Within r2SCAN+U, orthorhombic Ca2CuNi2O12V3 (Iba2) is found to have a volume per atom of 11.8 Å³/atom.
In experiments on TlInS2 (P63/mmc), the volume is 23.43 Å³/atom (diffraction). Within r²SCAN, TlInS2-III (P63/mmc) is found to have a volume per atom of 24.2 Å³/atom.
Within LDA, fcc Rn (started as fcc) is found to have a volume per atom of 54.8 Å³/atom.
Within r²SCAN, monoclinic Ca4RhSb (C2/c) is found to have a volume per atom of 30.3 Å³/atom.
orthorhombic AtO2V (Cmcm) was studied in r2SCAN+D3(BJ), where its volume per atom equals 20.1 Å³/atom.
triclinic Na4O5W (P-1) was studied in r²SCAN, where its volume per atom equals 11.9 Å³/atom.
Within r²SCAN, orthorhombic tin(II) oxide carbodiimide (Sn2O(CN2)) (Pccn) is found to have a volume per atom of 17.1 Å³/atom.
Within r2SCAN+rVV10, Ge7As7P24 (P-1) is found to have a volume per atom of 21.7 Å³/atom.
Within GGA-PBEsol, monoclinic Mo2PSi (P21/c) (2 + 2 superlattice) is found to have a volume per atom of 14.4 Å³/atom.
rhombohedral As2SSe2 (R-3m) (-1.5% biaxial strain in the (0001) plane) was studied in rev-vdW-DF2, where its volume per atom equals 22.0 Å³/atom.
Within r2SCAN+rVV10, Sr2Sc2Sb2S (I4/mmm) is found to have a volume per atom of 28.2 Å³/atom.
tetragonal AlAuSe4Sn (I-4) was studied in HSE, where its volume per atom equals 27.0 Å³/atom.
monoclinic F4O2OsRb2 (C2/m) was studied in GGA-PBEsol, where its volume per atom equals 16.4 Å³/atom.
Within MACE-MPA-0 (machine-learned potential), TaPt6Al (P4/mmm) is found to have a volume per atom of 15.4 Å³/atom.
Cu2CdSnS2Te2 (Fmm2) (at 1 GPa) was studied in GGA-PBEsol, where its volume per atom equals 24.4 Å³/atom.
Within r²SCAN, tetragonal AlVZn2 (P4/mmm) is found to have a volume per atom of 13.7 Å³/atom.